## InCu3O2 (space group P2, no. 3)
HSE12 results
theoretical energy band gap: 0.17 eV

## strontium niobium oxynitride (space group P4mm, no. 99)
HSE06 results
theoretical energy band gap: 2.99 eV
experiment: SrNbO2N (perovskite, I4/mcm): band gap = 1.8 eV (powder, UV-vis diffuse reflectance spectroscopy)

## ScZnAsO (space group R-3m, no. 166), fixed YZnAsO cell
HSE06 results
theoretical energy band gap: 0.85 eV

## C11H13NO3S (space group P-1)
HSE06 results
theoretical energy band gap: 4.59 eV

## MgHf2Ni4Al(11-20) surface (space group P-3m1, no. 164), 10.3 Å thick film
PBEsol results
theoretical energy band gap: 0.00 eV

## RbCaAt3 (space group P6_3/mmc, no. 194)
HSE06 results
theoretical energy band gap: 3.30 eV

## Al16SiAs15 (space group I-43m, no. 217)
r2SCAN results
theoretical energy band gap: 0.00 eV

## KBeCrTe3 (space group Cmcm)
HSE06 results
theoretical energy band gap: 0.00 eV

## VSnS2Se2 (space group P-3m1, no. 164), +1% (0001) biaxial strain
rVV10 results
theoretical energy band gap: 0.00 eV

## TiNbMn4 (space group F-43m)
LDA results
theoretical energy band gap: 0.00 eV

## ordered Ga0.25Al1.75O3 (space group R-3, no. 148)
HSE06 results
theoretical energy band gap: 7.41 eV

## pyrite ferrous disulfide
r2SCAN results
theoretical energy band gap: 0.91 eV

## Ba3OSe2 (space group P-3m1, no. 164)
OFR2 results
theoretical energy band gap: 1.91 eV

## BaLaSbO5 (space group P4_2/n, no. 86), nonmagnetic calculation
r2SCAN results
theoretical energy band gap: 2.73 eV

## RbKAuAs (space group Ama2), at 6 GPa
HSE06 results
theoretical energy band gap: 1.54 eV

## NbIr8(110) surface (space group I4/mmm, no. 139), 5.8 Å thick film
HSE06 results
theoretical energy band gap: 0.00 eV

## WTe2 (space group R3m), +3% biaxial strain in the (0001) plane
rev-vdW-DF2 results
theoretical energy band gap: 0.43 eV
experiment: WTe2 (1T' monolayer, Pmn21): band gap = 0.06 eV (monolayer, film, doped, ARPES)

## cadmium(II) selenide (space group C2, no. 5)
HSE03 results
remark: doubtful
theoretical energy band gap: 0.76 eV
experiment: CdSe (phase not stated): band gap = 1.74 eV (bulk, direct)

## VCo5Ni6 (space group Immm, no. 71)
HSE06 results
theoretical energy band gap: 0.00 eV

## Mg2HfAl (space group P4/mmm, no. 123)
r2SCAN results
theoretical energy band gap: 0.00 eV

## μ-Ta6Ni7(10-11) surface, 12.3 Å thick film
HSE06 results
theoretical energy band gap: 0.00 eV

## Cr3Si (space group Pm-3n), -3% biaxial strain in the (111) plane, other dimensions held
HSE06 results
theoretical energy band gap: 0.00 eV
experiment: unstrained Cr3Si (A15, Pm-3n): band gap = 0 eV (metallic, no gap)

## zinc-blende cadmium monosulfide (space group F-43m, no. 216), +3% (111) biaxial strain
HSE06 results
theoretical energy band gap: 1.83 eV
experiment: unstrained CdS (zincblende, F-43m): band gap = 2.4 eV (300 K, direct)

## magnesium selenite (space group Pnma, no. 62)
HSE06 results
theoretical energy band gap: 5.61 eV